Computed values

Crystal	Space group	Case	Functional	Volume per atom [Å³/atom]	measured
orthorhombic TeY$_2$	Pnma	-	r2SCAN+rVV10	28.7	-
hexagonal As$_3$BiY$_4$	P6$_3$/mmc	-	r2SCAN+rVV10	26.0	-
triclinic Br$_{10}$Mo$_3$Se$_7$Te$_2$	P-1	-	r2SCAN+rVV10	31.0	volume 30.88 Å³/atom (295 K, diffraction)
Er2CuB4O10	P21/c, no. 14	-	r2SCAN	8.9	volume 8.94 Å³/atom (diffraction)
rhombohedral C$_2$Ge$_5$Sn	R3m	-0.75% isotropic strain within the (0001) plane	PET-OMAD-S (machine-learned potential)	18.2	-
monoclinic MoO$_6$Sr$_3$	P2$_1$/c	+1% isotropic strain within the (100) plane	CHGNet 0.3.0 (machine-learned potential)	15.3	-
Al5As2Sb3	R3m	-	MACE-MPA-0 (machine-learned potential)	27.1	-
tetragonal Co$_2$FeIr	P4/mmm	-	r2SCAN	12.4	-
RhIrIn2	Fm-3m	-	r2SCAN+rVV10	16.4	-
orthorhombic Si$_2$Te$_2$Y$_5$	Cmce	-	r2SCAN+rVV10	25.5	-
KNdO2	R-3m	-	r2SCANh	17.7	-
rhombohedral BiLi$_6$P	R-3m	-	r2SCAN	16.0	-